Calculated properties

QSGW with the vertex run on SrIn2O4 (space group Pnma), on the r2SCAN structure finished: calculated direct band gap = 4.90 eV; vs experiment: optical gap 3.8 eV (from a Tauc plot, at an unstated temperature, by diffuse reflectance, on a powder)
HSE run on Na₂USb₂S₆ (space group C2/m, No. 12) finished: calculated direct band gap = 2.16 eV